formula	volume of the unit cell (measured) [Å³]
P3H11N4O9 (P-1, 54 atoms per cell, diffraction)	517.4